First-principles data

[r2SCAN+rVV10] hexagonal Cu₃K₂S₃ (P6₃/mcm, no. 193): volume = 23 Å³ per atom
[r2SCAN+U] monoclinic CaMnO₂ (P2₁/m, no. 11): volume = 12 Å³ per atom
[GGA-PBE] ordered Hf₀.₅Zr₀.₅O₂ (I4₁/a, no. 88): volume = 11 Å³ per atom
[GGA-PBEsol] tetragonal barium molybdate, at 12 GPa: volume = 14 Å³ per atom; vs observed: BaMoO4 (I41/a) at ambient pressure: volume 16.67 Å³/atom (298 K, diffraction)
[r2SCAN+D4] triclinic Br₄H₄N₂Se₆ (P1̄, no. 2): volume = 22 Å³ per atom
[r2SCAN+D4] Ag2PtI6 (P-31m): volume = 35 Å³ per atom
[vdW-DF3-opt2] Zn2P2Se6 (R-3): volume = 23 Å³ per atom
[PET-OMat-S (machine-learned potential)] trigonal ordered Ga₀.₅Al₀.₅P₀.₇₅As₀.₂₅ (P3m1, no. 156): volume = 22 Å³ per atom
[PET-OMAD-S (machine-learned potential)] chalcopyrite zinc tin arsenide: volume = 25 Å³ per atom; vs observed: volume 25.04 Å³/atom (diffraction)
[DFT-LDA] B2 TiRu (Pm-3m): volume = 14 Å³ per atom; vs observed: volume 14.47 Å³/atom (diffraction)
[r²SCAN] TiB (Pnma): volume = 11 Å³ per atom; vs observed: volume 10.67 Å³/atom (diffraction)
[GGA-PBEsol] C54 titanium disilicide, +0.75% uniaxial strain along [010]: volume = 14 Å³ per atom; vs observed: unstrained TiSi2 (Fddd): volume 14.14 Å³/atom (diffraction)
[r²SCAN] trigonal Fe₃Ir₄Si (P3̄m1, no. 164): volume = 13 Å³ per atom
[r²SCAN] rhombohedral Cl₆CuHoSn (R3, no. 146): volume = 28 Å³ per atom
[r2SCAN+U] LuO₃V perovskite: volume = 11 Å³ per atom
[r2SCAN+rVV10] triclinic AgAsRb₂S₄ (P1̄, no. 2): volume = 27 Å³ per atom
[r2SCAN+rVV10] NiPdO4 (P21/c): volume = 10 Å³ per atom
[r²SCAN] orthorhombic B₂O₆RbTa (Cmcm, no. 63): volume = 15 Å³ per atom
[HSE06+D3] orthorhombic indium telluride chloride (InTeCl) (Pmn2₁, no. 31): volume = 33 Å³ per atom
[r²SCAN] NiAs-type CoS (P63/mmc): volume = 13 Å³ per atom; vs observed: volume 12.66 Å³/atom (diffraction)
[r2SCAN+D4] monoclinic gallium(III) telluride (Ga₂Te₃) (Cc, no. 9): volume = 31 Å³ per atom
[r2SCAN+rVV10] trigonal Pb₇S₂Ta (P3̄m1, no. 164): volume = 27 Å³ per atom
[GFN1-xTB (tight binding)] trigonal AlGa₂In₃N₆ (P31m, no. 157): volume = 15 Å³ per atom
[GGA-PBEsol] NaCl-type calcium telluride, at 1 GPa: volume = 30 Å³ per atom; vs observed: CaTe (Fm-3m) at ambient pressure: volume 31.93 Å³/atom (diffraction)